DFT results

1. Ge3Si13 (space group P1): r2SCAN elastic constant (C24) -6.5 GPa, elastic constant (C25) 9.0 GPa, elastic constant (C26) 11.2 GPa, elastic constant (C34) 9.3 GPa, elastic constant (C35) 3.6 GPa, elastic constant (C36) -7.1 GPa
2. C8H20Cu4N2O18P4 (space group #2): r2SCAN+rVV10 elastic constant (C45) -0.4 GPa, elastic constant (C46) -0.6 GPa, elastic constant (C56) -4.9 GPa
3. LuCoC2 (space group #38): r2SCAN elastic constant (C11) 238 GPa, elastic constant (C12) 79.5 GPa, elastic constant (C13) 97.6 GPa, elastic constant (C22) 451 GPa, elastic constant (C23) 200 GPa, elastic constant (C33) 369 GPa
4. NbAuZn (space group #129): r2SCAN elastic constant (C11) 218 GPa, elastic constant (C12) 123 GPa, elastic constant (C13) 118 GPa, elastic constant (C33) 200 GPa, elastic constant (C44) 56.3 GPa, elastic constant (C66) 18.4 GPa
5. C18H19N (space group C2): r2SCAN+rVV10 elastic constant (C44) 2.9 GPa, elastic constant (C55) 2.0 GPa, elastic constant (C66) 5.5 GPa, elastic constant (C15) 0.0 GPa, elastic constant (C25) 0.0 GPa, elastic constant (C35) -0.6 GPa
6. SmRu2B2 (space group #70): r2SCAN elastic constant (C11) 253 GPa, elastic constant (C12) 152 GPa, elastic constant (C13) 172 GPa, elastic constant (C22) 328 GPa, elastic constant (C23) 105 GPa, elastic constant (C33) 261 GPa
7. švenekite (calcium dihydrogen arsenate): r2SCAN elastic constant (C45) 5.4 GPa, elastic constant (C46) 6.0 GPa, elastic constant (C56) -5.3 GPa
8. AgPdTe4 (space group P2/m): r2SCAN+rVV10 elastic constant (C11) 92.8 GPa, elastic constant (C12) 61.1 GPa, elastic constant (C13) 38.5 GPa, elastic constant (C22) 103 GPa, elastic constant (C23) 42.2 GPa, elastic constant (C33) 71.1 GPa
9. magnesium orthostannate (space group #55): r2SCAN elastic constant (C44) 107 GPa, elastic constant (C55) 44.9 GPa, elastic constant (C66) 102 GPa
10. Sr2P2S6·10H2O (space group P-1): r2SCAN+rVV10 elastic constant (C24) 0.3 GPa, elastic constant (C25) -2.1 GPa, elastic constant (C26) 0.2 GPa, elastic constant (C34) -1.8 GPa, elastic constant (C35) -7.7 GPa, elastic constant (C36) 1.2 GPa
11. GdRu2Si2 (space group #139): r2SCAN elastic constant (C11) 281 GPa, elastic constant (C12) 124 GPa, elastic constant (C13) 94.8 GPa, elastic constant (C33) 224 GPa, elastic constant (C44) 79.9 GPa, elastic constant (C66) 125 GPa
12. Li3AlAs2 (space group Ibam): r2SCAN elastic constant (C11) 54.4 GPa, elastic constant (C12) 17.2 GPa, elastic constant (C13) 30.7 GPa, elastic constant (C22) 83.4 GPa, elastic constant (C23) 15.8 GPa, elastic constant (C33) 58.5 GPa
13. Y3Mg2AgAu3 (space group Amm2): r2SCAN elastic constant (C11) 99.3 GPa, elastic constant (C12) 71.9 GPa, elastic constant (C13) 76.4 GPa, elastic constant (C22) 115 GPa, elastic constant (C23) 61.1 GPa, elastic constant (C33) 112 GPa
14. Tl2PdBrCl3 (space group #38): r2SCAN+rVV10 elastic constant (C44) 13.0 GPa, elastic constant (C55) 10.3 GPa, elastic constant (C66) 10.0 GPa
15. sodium nickel fluoride (space group #62): r2SCAN+U elastic constant (C11) 151 GPa, elastic constant (C12) 50.5 GPa, elastic constant (C13) 69.0 GPa, elastic constant (C22) 148 GPa, elastic constant (C23) 45.4 GPa, elastic constant (C33) 119 GPa
16. Ni3Pt3Ga2 (space group #47): r2SCAN elastic constant (C11) 315 GPa, elastic constant (C12) 169 GPa, elastic constant (C13) 178 GPa, elastic constant (C22) 309 GPa, elastic constant (C23) 170 GPa, elastic constant (C33) 286 GPa
17. AgZn6Ga5 (space group #47): r2SCAN (remark: elastically unstable) elastic constant (C44) -2.9 GPa, elastic constant (C55) 8.7 GPa, elastic constant (C66) 5.9 GPa
18. C20H8F12N2O8Ru2 (space group P-1): r2SCAN+rVV10 elastic constant (C45) -0.7 GPa, elastic constant (C46) -0.8 GPa, elastic constant (C56) 1.5 GPa
19. C8H5CuN7O2 (space group P-1): r2SCAN+rVV10 elastic constant (C11) 38.9 GPa, elastic constant (C12) 11.4 GPa, elastic constant (C13) 15.9 GPa, elastic constant (C22) 16.3 GPa, elastic constant (C23) 21.6 GPa, elastic constant (C33) 93.1 GPa
20. MgZrV2O6 (space group #1): r2SCAN+U elastic constant (C45) 6.7 GPa, elastic constant (C46) 3.3 GPa, elastic constant (C56) 1.9 GPa
21. Mn3Cr2O8 (space group C2/m): r2SCAN+U elastic constant (C46) -7.2 GPa
22. Ca2YSbO6 (space group R-3): r2SCAN elastic constant (C15) -10.1 GPa
23. lanthanum borate (space group #2): r2SCAN elastic constant (C24) -18.3 GPa, elastic constant (C25) 4.4 GPa, elastic constant (C26) -35.4 GPa, elastic constant (C34) -30.2 GPa, elastic constant (C35) -25.6 GPa, elastic constant (C36) -6.7 GPa
24. yttrium orthovanadate (space group #141): r2SCAN elastic constant (C11) 252 GPa, elastic constant (C12) 49.3 GPa, elastic constant (C13) 88.1 GPa, elastic constant (C33) 321 GPa, elastic constant (C44) 49.2 GPa, elastic constant (C66) 17.6 GPa; vs measured: C11 = 244.5 GPa (zircon, 300 K, ultrasonic), C12 = 48.9 GPa, C13 = 81.2 GPa, C33 = 313.7 GPa (zircon, 300 K, ultrasonic), C44 = 48.2 GPa (zircon, 300 K, ultrasonic), C66 = 16.2 GPa (zircon, 300 K, ultrasonic)
25. Ti6Zn5Al (space group #65): r2SCAN elastic constant (C44) 107 GPa, elastic constant (C55) 107 GPa, elastic constant (C66) 2.3 GPa
26. DyAsSe (space group Pnma): r2SCAN elastic constant (C44) 88.4 GPa, elastic constant (C55) 43.0 GPa, elastic constant (C66) 43.2 GPa
27. CuBeGaSe3 (space group #8): r2SCAN elastic constant (C11) 139 GPa, elastic constant (C12) 36.2 GPa, elastic constant (C13) 44.7 GPa, elastic constant (C22) 125 GPa, elastic constant (C23) 50.9 GPa, elastic constant (C33) 126 GPa
28. Fe3NiP4 (space group #6): r2SCAN elastic constant (C44) 133 GPa, elastic constant (C55) 139 GPa, elastic constant (C66) 137 GPa, elastic constant (C15) -2.7 GPa, elastic constant (C25) -4.1 GPa, elastic constant (C35) -0.9 GPa
29. C10H7F2MnO2 (space group #2): r2SCAN+rVV10 elastic constant (C44) 5.9 GPa, elastic constant (C55) 6.6 GPa, elastic constant (C66) 6.6 GPa, elastic constant (C14) -0.7 GPa, elastic constant (C15) 0.9 GPa, elastic constant (C16) 0.4 GPa
30. ZrTiSn (space group #189): r2SCAN elastic constant (C11) 195 GPa, elastic constant (C12) 76.3 GPa, elastic constant (C13) 97.5 GPa, elastic constant (C33) 136 GPa, elastic constant (C44) 76.4 GPa
31. Sc2TiPt3 (space group #71): r2SCAN elastic constant (C44) 79.0 GPa, elastic constant (C55) 35.9 GPa, elastic constant (C66) 72.7 GPa
32. Mg4Au3Ge (space group P4/mmm): r2SCAN elastic constant (C11) 102 GPa, elastic constant (C12) 70.1 GPa, elastic constant (C13) 73.1 GPa, elastic constant (C33) 93.5 GPa, elastic constant (C44) 36.3 GPa, elastic constant (C66) 42.1 GPa